Computed values

- Al1 N2 W1 (P3m1, No. 156): GGA-PBEsol calculated band gap E_g 0.00 eV
- 3R-copper scandium oxide: r2SCAN+rVV10 calculated band gap E_g 2.44 eV [lab value: optical gap = 3.88 eV (3-layer polytype, powder, UV-vis absorption spectra)]
- Hg1 I6 Pt2 (P1, No. 1): r2SCAN+rVV10 calculated band gap E_g 1.03 eV
- zinc-blende ZnS (F-43m), +3% biaxial strain in the (001) plane, other dimensions held: HSE06@PBE calculated band gap E_g 3.02 eV [lab value: unstrained ZnS (cubic, F-43m): band gap = 3.68 eV (298 K)]
- AuCu I, ε_biax = +1.5% in the (001) plane: RPBE calculated band gap E_g 0.00 eV
- barium zinc oxide (Pnma, No. 62): r²SCAN calculated band gap E_g 2.73 eV
- yttrium orthoniobate (P2/c, No. 13), (001) facet, film thickness 10.5 Å: GGA-PBEsol calculated band gap E_g 3.48 eV [lab value: bulk YNbO4 (C2/c): optical gap = 4.4 eV (luminescence excitation spectrum)]
- Au4 Se3 Tl2 (Pmmn, No. 59), start: r²SCAN: GW (G0W0 from r2SCAN) calculated band gap E_g 1.67 eV